DFT results

When Cs(OF2)(PF6) (space group P-1, #2) is calculated with r2SCAN+rVV10, the volume is 15.2 Å³ per atom.
We ran DFT (PBEsol) on Ga7P2Sb5 (space group R3m, #160) and found that its volume is 26.0 Å³ per atom.
When defect chalcopyrite CdGa2S4 (space group I-4) is calculated with optB86b-vdW, the volume is 22.5 Å³ per atom. In the lab, it shows a volume of 22.37 Å³/atom (diffraction).
We ran r2SCAN+rVV10 on BaZn2Bi2 (space group Pnma, #62) and found that its volume is 29.1 Å³ per atom.